1. HgGeSe [Pmn21]: r²SCAN and r²SCAN+rVV10 n (E ∥ a) 3.485, refractive index for polarisation parallel to the b-axis 3.776, index of refraction for c-polarized light 3.805
2. FeTi2H2 [I4/mmm]: hybrid DFT (HSE06) calculated electronic band gap 0.00 eV
3. AlCr5 [P4/mmm]: DFT (r2SCAN) (remark: doubtful) lowest ω_opt(Γ) (< 0 if imaginary) 159.3 cm-1
4. PuULiSe4 [Imma]: r²SCAN+rVV10 DOS(E_F) (with SOC) 0.19 per eV per atom
5. Cu4ScO5 [I4/m]: r²SCAN+rVV10 calculated electronic band gap 0.00 eV
6. Sc6Y2C [Fm-3m], on the lattice of Y2Sc6O: WC mean density of states in a window of roughly ±0.2 eV centred on E_F 1.598 states/eV per atom
7. Cu2MgSiSe4 [I-42m]: DFT (r2SCAN) cell volume per atom 21.9 Å³/atom [lab value: Cu2MgSiSe4 (Pmn21): volume = 21.98 Å³/atom (293 K, diffraction)]
8. HfYGe [P4/nmm]: DFT (r2SCAN) ρ 8.25 g/cm^3, energy relative to competing phases 34 meV/atom, atomisation energy per atom 5.53 eV atom⁻¹, density of states at the Fermi level 0.58 per eV per atom